* monoclinic HLiS (Cc, monoclinic): DFT (r2SCAN) electronic part of the relative permittivity (εel) 2.99, frequency of the softest optical mode at the Brillouin-zone center 133 1/cm, highest phonon frequency at Γ with the non-analytical term correction 2648 1/cm, mean polar phonon frequency 300 1/cm
* InAs with 47% GaAs, doped with 10^16.1 cm⁻³ Zn, grown at 500 °C with anion share 0.2 and 10^−1 bar of hydrogen, annealed at 400 °C: VASP (PBEsol) (remark: in holes, at the solubility limit) doping limit in cm⁻³ (log10) 19.94
* rhombohedral NiPtSi4 (R-3m, rhombohedral): PET-OMat-S (machine-learned potential) B0 136 GPa
* Li2B3N3Br2 (P321): rev-vdW-DF2 energy relative to the most stable decomposition products 29 meV/atom
* CsCl-type AlOs: WC electronic DOS in a window of about ±0.4 eV centered on the Fermi energy 0.669 states/eV per atom
* monoclinic CaHNbO4 (P2_1, monoclinic): DFT (r2SCAN) calculated band gap 3.58 eV
* ZrWC2 (P-6m2): DFT (PBEsol) intrinsic resistivity at 300 K 23.4 μΩ·cm
* tetragonal AlO4Ta (P-4m2, tetragonal): HSEsol calculated minimum direct band gap 4.479 eV
* tetragonal AsCu2 (P4/nmm, tetragonal): DFT (PBEsol) E_f 0.00 eV/atom
* tetragonal CHfN2Nb2 (I4/mmm, tetragonal): DFT (r2SCAN) electronic DOS in a window of about ±0.2 eV centered on the Fermi energy 0.393 states/eV per atom, orientationally averaged unscreened plasma frequency 7.381 eV, intraband plasma frequency ωp (E ∥ ab) 8.372 eV, intraband plasma energy for polarisation parallel to the c axis 4.822 eV, product of resistivity and electron mean free path, averaged over directions 7.403 10⁻¹⁶ Ω m², basal-plane resistivity scaling figure of merit (ρ0λ) 6.002 10⁻¹⁶ Ω m²
* tetragonal I5InPb (I-4, tetragonal): r2SCAN+rVV10 cell volume per atom 42.9 Å³ per atom
* monoclinic SSeSn (P2/m, monoclinic), under uniaxial strain of +3% in the [001] direction: PBE+D3 elastic strain energy 6.509 meV/atom, uniaxial stress (+ tensile, − compressive) 2.763 GPa
* HgSi2F6 (P21/c): r2SCAN+D4 cell volume per atom 16.2 Å³ per atom
* orthorhombic BaF4Zn (Cmc2_1, orthorhombic): hybrid DFT (HSE06) cell volume per atom 15.2 Å³ per atom [measured: volume 14.93 Å³/atom (290 K, diffraction)]
* cuprite Cu2O: DFT (PBEsol) Voigt–Reuss–Hill shear modulus 4.85 GPa, isotropic Young's modulus in the Voigt–Reuss–Hill (VRH) scheme 14.36 GPa, stiffness matrix element C11 140.4 GPa, stiffness matrix element C12 124.2 GPa, stiffness matrix element C44 3.39 GPa, Poisson's ratio (Voigt–Reuss–Hill average) 0.481 [measured: shear modulus 10.3 GPa (Cu2O type, 293 K, Hill average from single-crystal elastic constants, ultrasonic pulse), Young's modulus 30.12 GPa (cuprite), C11 126.1 GPa (cuprite, 293 K), C12 105 GPa (cuprite, simple cubic, quoted earlier experiment), C44 13.6 GPa (cuprite, 293 K), Poisson's ratio 0.455 (Cu2O type, Hill average from single-crystal elastic constants, ultrasonic pulse)]
* orthorhombic FH2Li3 (Cmcm, orthorhombic): DFT (r2SCAN) cell volume per atom 9.4 Å³ per atom